DFT results

According to r²SCAN, a substitutionally disordered alloy of Cr0.381Mo0.619Si2 (P6_222, no. 180) has a volume per atom of 12.7 A^3/atom. At the GGA-PBEsol level, LaAg2AlPb (I4mm) (1 + 1 superlattice) shows a volume per atom of 22.9 A^3/atom. At the MS2 level, SnIF (P4/nmm, no. 129) shows a volume per atom of 26.9 A^3/atom. At the r²SCAN+rVV10 level, RbTlTe5 (Cm, no. 8) shows a volume per atom of 36.8 A^3/atom. According to r²SCAN, Na5EuNbP4 (Cc, no. 9) has a volume per atom of 24.6 A^3/atom. Experimentally, WS2 (R3m) at ambient pressure has a volume of 17.74 Å³/atom (diffraction). At the r²SCAN+D3(BJ) level, 3R-WS2 (R3m) (at 1 GPa) shows a volume per atom of 17.6 A^3/atom. According to r²SCAN, Mg6Rh2Ag (P-3m1, no. 164) has a volume per atom of 17.2 A^3/atom. At the HSEsol level, Ni7SnAl4 (P-3m1) shows a volume per atom of 11.9 A^3/atom. At the r²SCAN level, SrMg3GeN4 (I4_1/a, no. 88) shows a volume per atom of 13.1 A^3/atom. According to vdW-DF3-opt2, Ga2PSb (Pmn21) has a volume per atom of 24.5 A^3/atom. At the rVV10 level, ZrAuCl6 (P-1, no. 2) shows a volume per atom of 25.3 A^3/atom. According to r²SCAN, Nb2CuAl5 (P4/mmm, no. 123) has a volume per atom of 15.6 A^3/atom. According to r²SCAN, ScAgV2O7 (C2, no. 5) (-1.6% uniaxial strain along [100]) has a volume per atom of 13.7 A^3/atom. According to GGA-PBEsol, Y5Pb2O12 (C2/m, no. 12) has a volume per atom of 14.0 A^3/atom. According to r²SCAN, Hf2Ni4ZnIn (P-3m1, no. 164) has a volume per atom of 14.9 A^3/atom. At the r²SCAN+U level, TlCo2O4 (P2/m, no. 10) shows a volume per atom of 12.9 A^3/atom. At the PET-OMAD-S (machine-learned potential) level, WAl (P4/nmm, no. 129) shows a volume per atom of 15.2 A^3/atom. According to AM05, Sr2SH2 (P-3m1) has a volume per atom of 20.7 A^3/atom. According to r²SCAN+U, ScIn2CrO6 (R3) has a volume per atom of 11.6 A^3/atom. At the vdW-DF2 level, CaTc2O8 (P-3m1, no. 164) shows a volume per atom of 17.4 A^3/atom. At the DFT-LDA level, RuIrGeSi (P4mm) shows a volume per atom of 13.3 A^3/atom. According to r²SCAN, Nb2Mo2C3 (Cmmm, no. 65) has a volume per atom of 11.9 A^3/atom. According to r²SCAN+D3(BJ), ordered Bi2Te2Se0.5S0.5 (P2/m, no. 10) (-1.5% uniaxial strain along [010]) has a volume per atom of 32.2 A^3/atom. According to r²SCAN+SOC, ordered NbAs0.4P0.6 (P-6m2, no. 187) has a volume per atom of 16.6 A^3/atom.